[r²SCAN] tetragonal Ba2Rh4SbSn3 in P-4m2, tetragonal: Rh–Sn nearest-neighbor distance = 2.67 Å, Rh–Sb nearest-neighbor distance = 2.68 Å, Ba–Rh nearest-neighbor distance = 3.50 Å
[r²SCAN] Au, +3% uniaxial deformation along [110], cell otherwise fixed: electrical resistivity at 300 K = 4 μΩ-cm [experimental value: unstrained Au (Fm-3m): resistivity = 2.4 μΩ cm (bulk value)]
[r2SCAN+rVV10 with HSE06 band edges] R-3 CrBr3(0001) on P42/nmc ZrO2(101): valence band offset Ev(CrBr3) − Ev(ZrO2) = 0.40 eV, conduction band offset Ec(CrBr3) − Ec(ZrO2) = -2.29 eV
[GW (G0W0 from r2SCAN)] Gd2S3-type Sc2O3 in Pnma: calculated smallest direct gap = 4.54 eV, renormalisation factor Z at the valence-band maximum = 0.76, spectral weight of the quasiparticle peak at the CBM = 0.80 [experimental value: Sc2O3 (Ia-3): band gap = 6.3 eV]
[r²SCAN] hexagonal Ga3Pd2RuSc3 in P-62m, hexagonal, 99Ru Mössbauer spectrum: Ru Mössbauer shift δ (w.r.t. Ru metal) = -0.37 mm/s, electric quadrupole interaction parameter eQV_zz for ruthenium = 0.77 mm/s, principal EFG component Vzz at the Ru site = 9.95 ×10²¹ V/m², EFG asymmetry (Ru) = 0.00
[r2SCAN+U] monoclinic AlCrO8W2 in P2/c, monoclinic, T = 300 K: median mean free path of heat carriers = 61 nm, median group velocity vg of the heat carriers = 3.2 km s⁻¹, median τ of heat-carrying phonons = 17 ps
[SOGGA11] tetragonal BLiSe2 in I-42d, tetragonal: Debye temperature ΘD from the average sound velocity = 320.1 K
[r2SCAN-L] hexagonal AlPd2Y in P6_3/mmc, hexagonal, biaxial ε∥ = +2%, (0001) plane (remark: doubtful): strain energy = 7.960 meV atom⁻¹
[r²SCAN] orthorhombic K3O4Pd2 in Cmcm, orthorhombic: elastic shear modulus = 17 GPa, Young's modulus of elasticity = 45 GPa
[r2SCAN+rVV10] Nb(110) on a fluorite-type SrF2(111) substrate (remark: this method failed a lab check: a work of adhesion's change between two substrates): separation work = 0.61 J/m2, Wad (capped at 2γ_metal) = 0.61 J/m2, wetting angle = 139 degrees
[HSE] rhombohedral Li3PuS3 in R-3, rhombohedral: calculated smallest direct gap = 2.45 eV
[r²SCAN] orthorhombic Cu4Ge2Sr in Cmmm, orthorhombic: principal EFG component Vzz at the Sr site = 0.40 ×10²¹ V/m², EFG asymmetry (Sr) = 0.80, modulus of the strontium nuclear quadrupole coupling e²Qq/h = 2.96 MHz, highest ν_NQR(Sr) = 0.467 MHz, principal EFG component Vzz at the Ge site = 10.2 ×10²¹ V/m², EFG asymmetry (Ge) = 0.04